Laboratory data

composition	cell volume (measured) [Å³]
Al2Cu (tetragonal, I4/mcm, 12 atoms per cell)	178
UW2C2 (P4/m, 20 atoms per cell, diffraction)	217
RbPHO3F (P21/c, Z = 8, diffraction)	846
LiZnSb (GaGeLi type, P63mc, Z = 2, diffractometer)	122